Computed values

With PET-OMAD-S (machine-learned potential), we obtain for Au3Li (space group P4/mmm) (remark: without LO-TO splitting) a highest phonon wavenumber at q = 0 (without LO–TO splitting) of 380 cm^-1. With HISS, we obtain for Co2N (space group Pnnm) (+1.8% shear strain between [010] and [100]) (remark: doubtful: it relaxed to a cell whose proportions differ from the given one's by over 8%; without LO-TO splitting) a highest phonon wavenumber at q = 0 (without LO–TO splitting) of 649 cm^-1. With DFT-PBEsol, we obtain for CaCrO4 (space group I41/amd) (at 5 GPa) (remark: without LO-TO splitting) a highest phonon wavenumber at q = 0 (without LO–TO splitting) of 969 cm^-1. Calculations on LaBSe3 (space group Pna2_1, no. 33) with DFT-r2SCAN (remark: without LO-TO splitting) yield a highest phonon wavenumber at q = 0 (without LO–TO splitting) of 763 cm^-1. Calculations on Tm2CdS4 (space group Fd-3m) with DFT-r2SCAN (remark: without LO-TO splitting) yield a highest phonon wavenumber at q = 0 (without LO–TO splitting) of 346 cm^-1. Calculations on KAu2SbSe4 (space group I-42m) (on the lattice of KAg2SbSe4) with DFT-r2SCAN (remark: without LO-TO splitting) yield a highest phonon wavenumber at q = 0 (without LO–TO splitting) of 225 cm^-1. Calculations on TlF (space group P4/nmm, no. 129) with rVV10 (remark: without LO-TO splitting) yield a highest phonon wavenumber at q = 0 (without LO–TO splitting) of 202 cm^-1. With DFT-PBEsol, we obtain for CdMg2SeTe2 (space group C222, no. 21) (remark: without LO-TO splitting) a highest phonon wavenumber at q = 0 (without LO–TO splitting) of 296 cm^-1. Calculations on Au5GaP (space group P4/mmm) with DFT-HSE06 (remark: without LO-TO splitting) yield a highest phonon wavenumber at q = 0 (without LO–TO splitting) of 163 cm^-1. With DFT-HSE06, we obtain for La2AuCu (space group Fm-3m, no. 225) (remark: without LO-TO splitting) a highest phonon wavenumber at q = 0 (without LO–TO splitting) of 104 cm^-1. Calculations on AgIO3 (space group R3m) with DFT-PBEsol (remark: without LO-TO splitting) yield a highest phonon wavenumber at q = 0 (without LO–TO splitting) of 692 cm^-1. With PET-OMat-S+D3(BJ) (machine-learned potential), we obtain for CsKCd2As2 (space group P3m1, no. 156) (remark: without LO-TO splitting) a highest phonon wavenumber at q = 0 (without LO–TO splitting) of 182 cm^-1. With DFT-r2SCAN, we obtain for Cu2Te2O5Cl2 (space group P-4) (remark: without LO-TO splitting) a highest phonon wavenumber at q = 0 (without LO–TO splitting) of 755 cm^-1. Calculations on SrCaW2O8 (space group I-4m2, no. 119) with DFT-r2SCAN (remark: without LO-TO splitting) yield a highest phonon wavenumber at q = 0 (without LO–TO splitting) of 984 cm^-1. With PET-MAD-S 1.6 (machine-learned potential), we obtain for wurtzite InAs (space group P6_3mc, no. 186) (remark: without LO-TO splitting) a highest phonon wavenumber at q = 0 (without LO–TO splitting) of 209 cm^-1. In the lab, InAs (P63mc) shows a highest zone-centre phonon of 217.2 cm⁻¹ (nanostructure, 78 K, Raman scattering). Calculations on WO3 (space group P-42_1m, no. 113) ((001) plane strained biaxially by +1.5%) with DFT-HSE06 (remark: without LO-TO splitting) yield a highest phonon wavenumber at q = 0 (without LO–TO splitting) of 1071 cm^-1. With DFT-PBEsol, we obtain for Ag2ZnSnS3Se (space group P1, no. 1) (remark: without LO-TO splitting) a highest phonon wavenumber at q = 0 (without LO–TO splitting) of 327 cm^-1. Calculations on Nb4Ir3Pt (space group P2/m, no. 10) with PET-MAD-S 1.6 (machine-learned potential) (remark: without LO-TO splitting) yield a highest phonon wavenumber at q = 0 (without LO–TO splitting) of 241 cm^-1. Calculations on KPdPS4 (space group P4_2/mnm, no. 136) with r2SCAN+rVV10 (remark: without LO-TO splitting) yield a highest phonon wavenumber at q = 0 (without LO–TO splitting) of 608 cm^-1. Calculations on alpha-Na3SbS4 with r2SCAN+rVV10 (remark: without LO-TO splitting) yield a highest phonon wavenumber at q = 0 (without LO–TO splitting) of 393 cm^-1. Calculations on CuAgIn2S2Se2 (space group P1, no. 1) with DFT-r2SCAN (remark: without LO-TO splitting) yield a highest phonon wavenumber at q = 0 (without LO–TO splitting) of 305 cm^-1. With r2SCAN+rVV10, we obtain for As2TeSe2 (space group R-3m, no. 166) (remark: has imaginary modes; without LO-TO splitting) a highest phonon wavenumber at q = 0 (without LO–TO splitting) of 232 cm^-1. Calculations on α-CuInSe2 with DFT (LDA) (remark: without LO-TO splitting) yield a highest phonon wavenumber at q = 0 (without LO–TO splitting) of 220 cm^-1. Experiment gives it a highest zone-centre phonon of 212 cm⁻¹ (unpolarised far-infrared reflectivity). Calculations on MgAl2TiO6 (space group R3, no. 146) with rigid-ion Morse (force field) (remark: without LO-TO splitting) yield a highest phonon wavenumber at q = 0 (without LO–TO splitting) of 851 cm^-1. With DFT-HSE06, we obtain for L12 UAl3 (uniaxial strain ε = +2.25% along [001]) (remark: not the ground state; doubtful; without LO-TO splitting) a highest phonon wavenumber at q = 0 (without LO–TO splitting) of 265 cm^-1. Calculations on InBr (space group Cmcm) (-4.5% biaxial strain in the (010) plane) with DFT (LDA) (remark: without LO-TO splitting) yield a highest phonon wavenumber at q = 0 (without LO–TO splitting) of 103 cm^-1. Calculations on KAgC2 (space group P4/mmm) with vdW-DF2 (remark: without LO-TO splitting) yield a highest phonon wavenumber at q = 0 (without LO–TO splitting) of 1962 cm^-1. Experimentally, it has a highest zone-centre phonon of 1963 cm⁻¹ (Raman). Calculations on C16H6O8Pb2 (space group C2/m) with r2SCAN+rVV10 (remark: without LO-TO splitting) yield a highest phonon wavenumber at q = 0 (without LO–TO splitting) of 3220 cm^-1. With DFT-r2SCAN, we obtain for Ag3(NO3)2(N3) (space group Cmc2_1, no. 36) (remark: without LO-TO splitting) a highest phonon wavenumber at q = 0 (without LO–TO splitting) of 2139 cm^-1. With DFT-r2SCAN, we obtain for SrO (space group P6_3/mmc, no. 194) (remark: without LO-TO splitting) a highest phonon wavenumber at q = 0 (without LO–TO splitting) of 480 cm^-1. When SrO (Fm-3m) is measured, the highest zone-centre phonon is 227 cm⁻¹ (infrared dielectric response). Calculations on CaFePtSi2 (space group I-4m2) with DFT-PBEsol (remark: without LO-TO splitting) yield a highest phonon wavenumber at q = 0 (without LO–TO splitting) of 422 cm^-1. Calculations on NaMoTl2F6 (space group Fm-3m) (+1% biaxial strain in the (111) plane) with PET-OMat-S (machine-learned potential) (remark: without LO-TO splitting) yield a highest phonon wavenumber at q = 0 (without LO–TO splitting) of 488 cm^-1.